Calculated properties

- F2O6P2Zr [P-3m1], +1% biaxial strain in the (0001) plane: HSE06+D3(BJ) (remark: without LO-TO splitting) highest-frequency Γ mode without LO–TO splitting 1165 cm⁻¹
- CuNiSiSr [R3m]: SevenNet-l3i5 (machine-learned potential) (remark: without LO-TO splitting) highest-frequency Γ mode without LO–TO splitting 333 cm⁻¹
- Al4As3GaN2 [I-4m2], on the lattice of GaAl4N2P3: r2SCAN (remark: without LO-TO splitting) highest-frequency Γ mode without LO–TO splitting 601 cm⁻¹
- AlGa6P6Sb [R3m]: PET-MAD-S 1.6 (machine-learned potential) (remark: without LO-TO splitting) highest-frequency Γ mode without LO–TO splitting 454 cm⁻¹
- Cs4Cu3F10 [C2]: r2SCAN (remark: without LO-TO splitting) highest-frequency Γ mode without LO–TO splitting 480 cm⁻¹
- ordered W0.75Mo0.25Ta2 [Immm], at 4 GPa: PET-OMAD-S (machine-learned potential) (remark: without LO-TO splitting) highest-frequency Γ mode without LO–TO splitting 221 cm⁻¹
- In3LaY2 [P4/mmm]: vdW-DF3-opt1 (remark: without LO-TO splitting) highest-frequency Γ mode without LO–TO splitting 148 cm⁻¹
- Mg4N2Se [Cmcm]: PBEsol (remark: without LO-TO splitting) highest-frequency Γ mode without LO–TO splitting 609 cm⁻¹
- ordered In0.6Ga0.2Al0.2P [Cm], at 2 GPa: PBEsol (remark: without LO-TO splitting) highest-frequency Γ mode without LO–TO splitting 435 cm⁻¹
- Bi2HfNi4Sb2Zr2 [I-42m]: r2SCAN (remark: without LO-TO splitting) highest-frequency Γ mode without LO–TO splitting 240 cm⁻¹
- ordered PtS0.5Se0.5 [P-4m2], -1% uniaxial strain along [110]: r2SCAN (remark: without LO-TO splitting) highest-frequency Γ mode without LO–TO splitting 427 cm⁻¹
- Sc8Ge2N2Se3S [C2/m]: PET-OMAD-S (machine-learned potential) (remark: without LO-TO splitting) highest-frequency Γ mode without LO–TO splitting 376 cm⁻¹
- MnCo2Al [Fm-3m]: vdW-DF2 (remark: without LO-TO splitting) highest-frequency Γ mode without LO–TO splitting 315 cm⁻¹
- OPU [P4/nmm]: PBEsol (remark: without LO-TO splitting) highest-frequency Γ mode without LO–TO splitting 365 cm⁻¹
- Se2Si [Fdd2]: MACE-MPA-0 (machine-learned potential) (remark: without LO-TO splitting) highest-frequency Γ mode without LO–TO splitting 421 cm⁻¹ [experiment: Se2Si (bulk chain structure of edge-sharing tetrahedra, Ibam): highest zone-centre phonon 515 cm⁻¹ (Raman)]
- SbSrZr [I4/mmm]: PBEsol (remark: without LO-TO splitting) highest-frequency Γ mode without LO–TO splitting 197 cm⁻¹
- In2Pd [R-3m], on the lattice of AgIn2: PBEsol (remark: without LO-TO splitting) highest-frequency Γ mode without LO–TO splitting 130 cm⁻¹
- NaBiSSe [R3m]: PET-MAD-S 1.6 (machine-learned potential) (remark: without LO-TO splitting) highest-frequency Γ mode without LO–TO splitting 225 cm⁻¹
- Pt5SiZn [P4/mmm]: PET-OMat-S (machine-learned potential) (remark: without LO-TO splitting) highest-frequency Γ mode without LO–TO splitting 354 cm⁻¹
- AsNaO5Ti [P2_1/c]: r2SCAN (remark: without LO-TO splitting) highest-frequency Γ mode without LO–TO splitting 950 cm⁻¹
- Ga3NiSi2Y3 [P-62m]: PBEsol (remark: without LO-TO splitting) highest-frequency Γ mode without LO–TO splitting 325 cm⁻¹
- Cu2CdSiTe4 [Aem2]: PET-MAD-S 1.6 (machine-learned potential) (remark: without LO-TO splitting) highest-frequency Γ mode without LO–TO splitting 331 cm⁻¹
- AlAuTa [P4/nmm]: PET-OMat-S (machine-learned potential) (remark: without LO-TO splitting) highest-frequency Γ mode without LO–TO splitting 255 cm⁻¹
- CoNiPd2Si4 [Pm]: MACE-MPA-0 (machine-learned potential) (remark: without LO-TO splitting) highest-frequency Γ mode without LO–TO splitting 389 cm⁻¹
- ordered Ba0.5Sr1.5CaMoO6 [R3m]: r2SCAN (remark: has imaginary modes; without LO-TO splitting) highest-frequency Γ mode without LO–TO splitting 842 cm⁻¹
- K2PbHfTe4 [P2/m], at 1 GPa: PET-OMAD-S (machine-learned potential) (remark: without LO-TO splitting) highest-frequency Γ mode without LO–TO splitting 161 cm⁻¹
- Ag2F8Ir [C2/m]: r2SCAN+rVV10 (remark: has imaginary modes; without LO-TO splitting) highest-frequency Γ mode without LO–TO splitting 616 cm⁻¹
- AlCuSSe [Cc]: r2SCAN (remark: without LO-TO splitting) highest-frequency Γ mode without LO–TO splitting 430 cm⁻¹
- ordered Hg0.5Cd0.5Te [Pnma]: r2SCAN+rVV10 (remark: without LO-TO splitting) highest-frequency Γ mode without LO–TO splitting 182 cm⁻¹
- Hf4TiV [Amm2]: PET-OMat-S (machine-learned potential) (remark: without LO-TO splitting) highest-frequency Γ mode without LO–TO splitting 193 cm⁻¹
- Lu3O8 [P-62m], on the lattice of U3O8: PBEsol (remark: without LO-TO splitting) highest-frequency Γ mode without LO–TO splitting 486 cm⁻¹
- CoF9Pd2 [C2]: r2SCAN+U (remark: has imaginary modes; without LO-TO splitting) highest-frequency Γ mode without LO–TO splitting 569 cm⁻¹